Simulation summary

## Ba2SbF2 in I4/mmm
r²SCAN+rVV10 results
least plasma energy over polarisations: 0.03 eV
share of sunlight that a flat surface absorbs: 53 %
plasmonic quality −ε1/ε2 at 1550 nm: 6.19
reflectance at 1550 nm: 68 %
transmittance of daylight through a film 10 nm thick: 98 %
contrast of the reflectance between polarisations at 1550 nm: 80 points

## ScTaGeH in I4/mmm
GGA-PBEsol results
formation energy: -0.61 eV per atom

## Ta2MoRu3Si3 in Amm2
rev-vdW-DF2 results
formation energy: -0.48 eV per atom

## orthorhombic CaCl2 in Pnnm
r²SCAN results
formation energy: -2.74 eV per atom
expt.: formation enthalpy -795.8 kJ/mol (hydrophilite, 298.15 K)

## MgPd2Zn in I4/mmm
r²SCAN results
computed band gap: 0.00 eV

## Li7TbCd2 in P4/mmm
r²SCAN results
formation energy: -0.12 eV per atom

## CsLiSn2 in Fd-3m
GLLB-SC results
computed excess of the least direct gap over the band gap in GLLB-SC: 0.18 eV

## demicheleite-(Cl) (BiSCl) in Pnma
HSE results
computed band gap: 2.55 eV
expt.: band gap 1.89 eV (SbSI type)

## AuCu3-type YIn3
GGA-PBE results
elastic constant C44: 26.74 GPa
Poisson's ratio (Hill average): 0.298
longitudinal speed of sound in a polycrystal: 3.509 km/s
transverse speed of sound in a polycrystal: 1.884 km/s
elastic Debye temperature: 213.7 K

## Rh3Hg4Tl2 in I4/mcm, pH: 7
a Pourbaix diagram (r²SCAN, with tabulated energies of ions and oxides) results
driving force to decompose in water at pH 7 and 1.23 V: 1.41 eV per atom
share of its atoms other than O and H that dissolve or leave as gas at pH 7 and 1.23 V: 44 %
volume of the solids with oxygen that it turns into at pH 7 and 1.23 V, over its own: 0.9

## HfCuSn in P63mc
r²SCAN results
spin polarisation of the current, negative for the minority spin: 0.0 %

## Hf2CuAl3 in P63/mmc
r²SCAN results
net magnetic moment: 0.20 μB per atom

## K2Li2Th3P4 in R-3m
r²SCAN+rVV10 results
highest vibration at Γ, without the longitudinal shift: 445 cm⁻¹
lowest optical vibration: 44 cm⁻¹
frequency of K in step with its own copies: 77 cm⁻¹

## Ni2ZnAl in Fm-3m
r²SCAN results
resistivity at 300 K of a square wire 8 nm wide in r2SCAN: 15.7 μΩ cm

## cubic perovskite KMgH3
GGA-PBE results
volume: 13.0 Å³ per atom
expt.: volume 13.04 Å³/atom (diffraction)

## Ba3BO3 in P63/m
a learned potential, which relaxed it where DFT didn't results
volume, as a learned potential alone relaxes it: 25.44 Å³ per atom
formation energy, as a learned potential alone relaxes it: -2.210 eV per atom
energy above rivals, as a learned potential alone relaxes it: 327 meV per atom